DFT results

In experiments on Ag3 Na1 O2 (Ibam), the volume is 16.00 Å³/atom (diffraction).
Task: estimate the GGA-PBE result for Ag3 Na1 O2 in Ibam.
Answer: cell volume per atom 16.6 A^3/atom

Q: What does PBE+U give for Cr3 O5 in C2/c?
A: The cell volume per atom is 10.2 A^3/atom.